Simulation summary

Within r2SCAN, Li3TaO4 (I-43m) is found to have a net spin moment of 0.0 μ_B/atom.
Within HSE06, Cr1 F6 Ni1 (Pn-3, no. 201) is found to have a maximum on-site magnetic moment of 1.77 μ_B, a saturation magnetisation μ_0M_s of 0.45 T and a lowest energy among non-FM spin configurations, referenced to FM of 5 meV per magnetic atom.
Within HSE06, cubic BaSnO3 (Pm-3m) is found to have a formation energy from the elements of -2.3 eV atom⁻¹.
spinel CdRh2O4 was studied in PBEsol (remark: doubtful), where its static dielectric constant ε0 equals 13.
As measured, Hf (P63/mmc) has a volume of 22.38 Å³/atom (diffraction). hcp Hf (P63/mmc) was studied in CHGNet 0.3.0 (machine-learned potential), where its volume equals 22 Å^3/atom.
F2 Hf4 Hg1 (P-3m1, no. 164) was studied in r2SCAN+rVV10, where its formation energy from the elements equals -1.4 eV atom⁻¹.
Within r2SCAN, Al1 Cu2 Ti1 (P4mm, no. 99) is found to have a mean density of states in a window of roughly ±0.2 eV centred on EF of 0.579 states/eV per atom, a Fermi velocity averaged over the Fermi surface of 3.940 10⁵ m/s, an isotropic shear modulus μ (Hill approximation) of 49.48 GPa, an E_Hill of 132.7 GPa, an elastic stiffness coefficient c11 of 169.0 GPa and an elastic stiffness coefficient c12 of 121.5 GPa.
La3Y4Pd2Ag3 (P4/mmm) was studied in r2SCAN, where its theoretical density equals 7.06 g cm⁻³ and its energy of cohesion equals 4.19 eV atom⁻¹.
S1 Se1 Zn2(11-20) surface (R3m, no. 160) (film thickness 7.9 Å) was studied in PBE, where its calculated smallest valence-to-conduction band gap at the same k-point equals 2.109 eV.
As1 Na3 Se4 (I-43m, no. 217) was studied in r2SCAN+rVV10, where its max. Brillouin FOM (n⁷p²/ρv) equals 1350.4 10⁻⁹ m² s/kg, its pressure coefficient of the mean refractive index equals 47.22 10⁻³ per GPa and its maximum acousto-optic figure of merit M2 for longitudinal waves equals 69.2 10⁻¹⁵ s³/kg.
A neutral lead-on-iodine antisite (PbI) (8-fold site) in I2 Li4 Pb1 Se2 (P4/mmm, no. 123) (simulation box of 36 atoms) was studied in PBE+D3(BJ), where its total spin moment per cell equals 2.926 μ_B and its maximum local spin moment equals 1.264 μ_B.
B1 N1 Zn1 (R-3m, no. 166) was studied in r2SCAN+rVV10, where its volume equals 12 Å^3/atom.
Within PBEsol, the (11-20) surface of Cd2SSe (P3m1) (8.4 Å film) is found to have a surface ionization potential of 6.0 eV.
Be1 Ni3 Sc2 Si4 (Ibam, no. 72) (without spin polarization) was studied in r2SCAN, where its volume equals 13 Å^3/atom.
Within PBEsol, Al1 Ga1 Sb2 (P-4m2, no. 115) (external pressure of 2 GPa) is found to have a change in cell volume of -3.415 %.
Experiment gives Rh (Fm-3m) a volume of 13.75 Å³/atom (diffraction). Within MACE-MPA-0 (machine-learned potential), fcc rhodium is found to have a volume of 14 Å^3/atom.
Within r2SCAN+rVV10, Ca1 In2 Na1 Se4 (I-4m2, no. 119) is found to have a theoretical density of 5.22 g cm⁻³, an energy above the lowest-energy combination of other phases of 78 meV per atom, an energy of cohesion of 3.61 eV atom⁻¹ and a N(EF) of 0.20 per eV per atom.
Mg1 Ni14 Sr3 (R3m, no. 160) was studied in PBE, where its maximum local spin moment equals 0.480 μ_B.
As measured, V2O3 (R-3c) has a formation enthalpy of -2.526 eV/atom (298 K, Kubaschewski thermochemical tables). vanadium sesquioxide (Ibca, no. 73) was studied in r2SCAN, where its formation energy from the elements equals -2.6 eV atom⁻¹.
In1 Lu1 Ni2 (Fm-3m, no. 225) was studied in r2SCAN, where its theoretical density equals 10.52 g cm⁻³, its energy above the lowest-energy combination of other phases equals 52 meV per atom, its energy of cohesion equals 4.42 eV atom⁻¹ and its N(EF) equals 0.58 per eV per atom.
Within r2SCAN, B2 LuRh is found to have a width of the spectral range with hyperbolic behavior of 0.00 eV, a chroma √(a*² + b*²) of 31, a CIE 1976 lightness (L*) of 77, an a* (+ red, − green) of -5, a b* component in CIE L*a*b* color space of 31 and a lowest of the three principal plasma energies of 5.02 eV.
Within PBEsol, Reuss's bound at 300 K, Er1 Mg3 (Fm-3m, no. 225) is found to have a BR (300 K, PBEsol) of 40.2 GPa.
Within r2SCAN, Cd3 Na1 Sn1 (I4/mmm, no. 139) (wavelength: 1550, thickness: 10) is found to have a lowest of the three principal plasma energies of 2.20 eV, an Ep,mid/Ep,max of the three principal plasma energies of 1, a reflectance R at λ = 1550 nm of 67 %, a plasmonic quality factor −ε1/ε2 at 1550 nm of 0.07, a CIE 1976 lightness (L*) of 84 and an a* (+ red, − green) of 0.00.
B2 Ir5 Mn1 Sc2 (P4/mbm, no. 127) was studied in r2SCAN, where its theoretical density equals 13.97 g cm⁻³, its energy above the lowest-energy combination of other phases equals -47 meV per atom, its energy of cohesion equals 6.79 eV atom⁻¹ and its N(EF) equals 0.28 per eV per atom.
Within r2SCAN, Cu1 Ni3 Sc2 Si4 (P-4m2, no. 115) is found to have a net spin moment of 0.0 μ_B/atom.
Be7 Li1 Os2 Si2 (P3m1, no. 156) was studied in r2SCAN, where its volume equals 10 Å^3/atom.
Within r2SCAN, Ba2HgSn (Fm-3m) is found to have a volume of 38 Å^3/atom.
I2 S1 Sb2 Se1 (Pmn21, no. 31) (+5.4% shear, axes [100] and [001]) was studied in PBEsol+D3, where its calculated band gap equals 1.3 eV.
Within PBE, O5 Pb3 Si1 (P21, no. 4) is found to have a theoretical density of 7.73 g cm⁻³, an energy above the lowest-energy combination of other phases of 10 meV per atom and an energy of cohesion of 4.91 eV atom⁻¹.
Within HSE06, CsAuO2 (Cmcm) is found to have an ε∞ of 3.16, a min. optical phonon freq. (Γ point) of 41 cm-1 and a highest optical phonon frequency for q → 0 including the nonanalytic term of 681 cm-1.
dolomite-type SrSn(BO3)2 was studied in HSE06, where its formation energy from the elements equals -2.5 eV atom⁻¹.
Ga1 K2 Nb1 S4 (I-42m, no. 121) was studied in r2SCAN+rVV10, where its formation energy from the elements equals -1.1 eV atom⁻¹.